DFT results

| crystal | symmetry | system | method | remark | result | measured |
|---|---|---|---|---|---|---|
| V$_3$HfCN$_3$ | P4mm, No. 99 | constrained to the Ti$_3$HfCN$_3$ lattice | DFT (PBE) | - | average DOS within approximately ±0.2 eV of the Fermi level 0.845 states/eV per atom; spin polarization near the Fermi level 16.58 %; largest on-site spin moment 0.647 Bohr magnetons | - |
| ScAl$_2$N$_3$ | I$\bar{4}$m2, No. 119 | - | HSE06 hybrid DFT | - | theoretical smallest direct gap 3.691 eV | - |
| ThPtGe | P6$_3$/mmc, No. 194 | non-spin-polarized | r2SCAN+rVV10 | - | average volume per atom 22 Å³ per atom | - |
| NaBa$_2$VO$_4$(O$_2$) | I4/mcm, No. 140 | - | derived from G0W0 from HSE06 | - | one-shot GW bandgap correction ΔE$_g$ on top of HSE06 1.27 eV | - |
| RaZnCl$_4$ | I4$_1$/a, No. 88 | - | DFT-LDA | - | absorption length at 30.4 nm (TDDFT) 113.1 nm; absorption length at 58.4 nm (TDDFT) 10.4 nm; TDDFT reflectance at 30.4 nm 0.28 %; TDDFT reflectance at 58.4 nm 10.3 %; 1/e absorption depth at 30.4 nm normalised to that at 58.4 nm 10.8 | - |
| boron nitride (BN) | P$\bar{6}$m2, No. 187 | biaxially strained by +3% in the (0001) plane | GW (G0W0 from PBE) | - | theoretical E$_{gap}$ 5.7 eV | unstrained BN (P-6m2): optical gap = 6.04 eV (deep-UV cryogenic micro-photoluminescence of the exciton) |
| NaPbTiRuO$_6$ | F$\bar{4}$3m, No. 216 | - | r2SCAN+rVV10 | - | calculated density 6.78 g/cm^3; formation energy with respect to competing phases 34 meV/atom; cohesive energy per atom 5.29 eV atom⁻¹ | - |
| La$_2$TeBr$_2$ | R$\bar{3}$m, No. 166 | - | vdW-DF3-opt2 | - | average volume per atom 34 Å³ per atom | - |
| layered LiTiO$_2$ | - | wavelength: 633, thickness: 10 | PBEsol, from the optical spectrum | - | Drude plasma frequency 4.41 eV | - |
| Ti$_3$Si | Pm$\bar{3}$n, No. 223 | - | r2SCAN meta-GGA | - | average volume per atom 16 Å³ per atom | - |
| SiOTe | Cmc2$_1$, No. 36 | - | derived from perturbation theory for the dielectric response (r2SCAN) | - | in-plane birefringence 0.786 | - |
| chalcopyrite AgInS2 | I-42d | - | r2SCAN meta-GGA | - | calculated density 4.84 g/cm^3; formation energy with respect to competing phases -31 meV/atom; cohesive energy per atom 3.37 eV atom⁻¹ | density = 4.97 g/cm³ (chalcopyrite) |
| TiVB$_2$ | P4/mmm, No. 123 | - | MACE-MPA-0 (machine-learned potential) | without LO-TO splitting | highest optical phonon frequency at Γ 662 1/cm | - |
| Ce$_2$FeReN$_6$ | P2$_1$/c, No. 14 | - | r2SCAN meta-GGA | - | elastic shear modulus 100 GPa; E 255 GPa | - |
| Fe$_2$CoPd | R$\bar{3}$m, No. 166 | - | r2SCAN meta-GGA | - | total magnetic moment per atom 2.1 Bohr magnetons per atom | - |
| potassium telluride (K$_2$Te) | Fm$\bar{3}$m, No. 225 | biaxially strained by +1% in the (001) plane | r2SCAN meta-GGA | - | average volume per atom 46 Å³ per atom | unstrained K2Te (Fm-3m): volume = 45.15 Å³/atom (diffraction) |